Computed values

Al3AuRh2Zr3 in P-62m, no. 189; PBEsol+DMFT; Sommerfeld coefficient γ 6.111 mJ/(mol K²)
NiSr2O3Cl in P4/nmm, no. 129; PBEsol+DMFT; Sommerfeld coefficient γ 35.854 mJ/(mol K²)
ZrNiCuAl in F-43m; PBEsol+DMFT; Sommerfeld coefficient γ 4.488 mJ/(mol K²)
Zr2FeHg in P4/mmm; PBEsol+DMFT; Sommerfeld coefficient γ 15.012 mJ/(mol K²)
GaTi2C in R3m, no. 160; PBEsol+DMFT; Sommerfeld coefficient γ 3.040 mJ/(mol K²)
In5FeY in P4/mmm, no. 123; PBEsol+DMFT; Sommerfeld coefficient γ 16.296 mJ/(mol K²)
CsCl-type GaCo; PBEsol+DMFT; Sommerfeld coefficient γ 3.726 mJ/(mol K²)
FeS (iron(II) sulfide) in P4/nmm, no. 129, under uniaxial strain of -1% in the [100] direction; PBEsol+DMFT; Sommerfeld coefficient γ 3.110 mJ/(mol K²); vs observed: FeS (P4/nmm): Sommerfeld coefficient 3.8 mJ/(mol K²) (from 0.4 to 15 K, from the heat capacity, on crystals)
Fe2PtAl3 in P4/mmm; PBEsol+DMFT; Sommerfeld coefficient γ 19.134 mJ/(mol K²)
Bi2RuO6 in C2/m, no. 12, under biaxial strain of +0.8% in the (100) plane; PBEsol+DMFT; Sommerfeld coefficient γ 6.381 mJ/(mol K²)
Rh4Co in C2/m, (001) surface, 11.2 Å film; PBEsol+DMFT; Sommerfeld coefficient γ 32.615 mJ/(mol K²)
CoFeSc2 in P4/mmm, no. 123; PBEsol+DMFT; Sommerfeld coefficient γ 21.668 mJ/(mol K²)
Co (cobalt) in R-3m, no. 166; PBEsol+DMFT; Sommerfeld coefficient γ 12.94 mJ/(mol K²); vs observed: Co (P63/mmc): Sommerfeld coefficient 4.73 mJ/(mol K²) (low-temperature specific heat)
RuLaGe in P4/nmm, no. 129; PBEsol+DMFT; Sommerfeld coefficient γ 5.694 mJ/(mol K²)
MoTa3O6 in R3, no. 146, lattice parameters set to V3MoO6 values; PBEsol+DMFT; Sommerfeld coefficient γ 11.72 mJ/(mol K²)
Al3Ir2Mn in P4/mmm, no. 123, -3.6% equibiaxial strain in (110), other strain components zero; PBEsol+DMFT; Sommerfeld coefficient γ 28.608 mJ/(mol K²)
V2Co in I4/mcm; PBEsol+DMFT; Sommerfeld coefficient γ 10.758 mJ/(mol K²)
Rh2CoPtAl4 in R-3m, +2% biaxial strain in the (0001) plane, other dimensions held; PBEsol+DMFT; Sommerfeld coefficient γ 33.064 mJ/(mol K²)
SnZnRh in F-43m, no. 216; PBEsol+DMFT; Sommerfeld coefficient γ 3.597 mJ/(mol K²)
RhMo in P4/mmm, no. 123; PBEsol+DMFT; Sommerfeld coefficient γ 2.816 mJ/(mol K²)
AgNi4Se8 in F-43m, no. 216; PBEsol+DMFT; Sommerfeld coefficient γ 25.04 mJ/(mol K²)
TiZrGe in I4/mmm, no. 139; PBEsol+DMFT; Sommerfeld coefficient γ 9.444 mJ/(mol K²)
CuPtCo2O4 in P2/c; PBEsol+DMFT; Sommerfeld coefficient γ 3.800 mJ/(mol K²)
AlAgPtMo in F-43m, no. 216; PBEsol+DMFT; Sommerfeld coefficient γ 24.468 mJ/(mol K²)
RuPt2 in P-3m1; PBEsol+DMFT; Sommerfeld coefficient γ 11.004 mJ/(mol K²)
Fe3Al (triiron aluminide) in P63/mmc, no. 194; PBEsol+DMFT; Sommerfeld coefficient γ 84.60 mJ/(mol K²)
Co8VNbLu2 in P-4m2, no. 115, 1/1 superlattice; PBEsol+DMFT; Sommerfeld coefficient γ 60.16 mJ/(mol K²)
Al4Nb2Lu in I4/mmm, no. 139, under biaxial strain of +2% in the (001) plane; PBEsol+DMFT; Sommerfeld coefficient γ 8.407 mJ/(mol K²)
NiZrSi in P4/nmm, no. 129; PBEsol+DMFT; Sommerfeld coefficient γ 4.608 mJ/(mol K²)
Ti5N in C2/c; PBEsol+DMFT; Sommerfeld coefficient γ 11.862 mJ/(mol K²)
CuNi2S6 in C2/m, no. 12; PBEsol+DMFT; Sommerfeld coefficient γ 20.925 mJ/(mol K²)
Ir2Co3NiAl2 in Pmmm; PBEsol+DMFT; Sommerfeld coefficient γ 49.648 mJ/(mol K²)